First-principles data

formula; space group; system; theory; computed VBM–CBM gap [eV]; lab value
Gd3MgPdCd2Ga2; Amm2, no. 38; -; DFT (r2SCAN); 0.00; -
zinc tungstate (ZnWO4); P2/c, no. 13; +2% biaxial strain in the (010) plane; HSE12; 4.95; -
SrZrN2; R-3m, no. 166; -; DFT (LDA); 0.15; -
perovskite potassium nickel trifluoride; Pm-3m, no. 221; -; hybrid DFT (HSE06); 6.20; band gap = 6.2 eV (cubic perovskite, approximate value)
LN-type zinc metastannate; -; -; hybrid DFT (HSE06); 3.15; band gap = 3.4 eV
SrCu2F11; I4/mcm, no. 140; -; hybrid DFT (HSE06); 2.44; -
3R-TaS2; R3m; +1% biaxial strain in the (0001) plane; r2SCAN+D3(BJ); 0.00; -
TiAgZn6; Amm2, no. 38; -; DFT (r2SCAN); 0.00; -
Cu6BiAsS8; F-43m, no. 216; -; SCAN; 0.00; -
Na3AcNp2Te6; C2/m, no. 12; -; hybrid DFT (HSE06); 1.40; -
CuP4Se4I; Cmce, no. 64; -; hybrid DFT (HSE06); 2.48; -
Y2Pd4AlSn3; P-4m2; -; DFT (r2SCAN); 0.00; -
R-niobium(V) oxide; -; -; GW (G0W0 from r2SCAN); 4.09; Nb2O5 (orthorhombic T-phase, Pbam): band gap = 3.42 eV (powder, UV-vis spectroscopy)
Y2Pd6Si; Fm-3m, no. 225; -; DFT (r2SCAN); 0.00; -
CuBiO2; P2_1/m, no. 11; -; GW (G0W0 from PBE); 1.14; -
CsFe2SnBr8; P1, no. 1; -; hybrid DFT (HSE06); 1.90; -
LaU2O6; P2_1, no. 4; -; r2SCAN+U; 0.69; -
KCr3S5; C2/m, no. 12; -; hybrid DFT (HSE06); 2.08; -
FrYO2; P6_3/mmc, no. 194; (11-20)-oriented surface, 5.3 Å film; DFT (r2SCAN); 1.79; -
Ca2Ir2Zn3Al; Cm; -; DFT (r2SCAN); 0.00; -
C10H6CuN6O8; P-1; -; hybrid DFT (HSE06); 3.69; -
ZIS (ZnIn2S4); I-42m, no. 121; -; hybrid DFT (HSE06); 2.53; ZnIn2S4 (phase not stated): band gap = 2.59 eV
SrAl2Te4; P4/nbm, no. 125; -3% biaxial strain in the (110) plane; MN15; 3.33; -
C12H19Cl3N2O; P1, no. 1; -; hybrid DFT (HSE06); 4.63; -